Crystal & Space group & experiment & Functional & Result \\
\hline
α-BeH$_{2}$ & - & BeH2 (phase not stated): formation enthalpy -4.6 kcal/mol, or -0.0665 eV/atom (298.15 K) & r2SCAN & formation energy per atom -0.1 eV atom⁻¹ \\
CsCl-type InRh & - & volume 16.32 Å³/atom (diffraction) & r²SCAN+SOC & mean atomic volume 17 A^3/atom \\
gallium-doped Si–30% Ge alloy grown at 900 °C with a dopant concentration of 10^20.1 cm⁻³ & - & - & VASP (PBEsol) & log₁₀(p/cm⁻³) 20.10; base-10 logarithm of the equilibrium solubility in cm⁻³ 20.42; supersaturation of the dopant -0.130 eV \\
Be$_{2}$RbF$_{5}$ & P321, no. 150 & - & HSE06, on the structure from r²SCAN & ion-clamped dielectric constant from the HSE06 hybrid functional 1.78 \\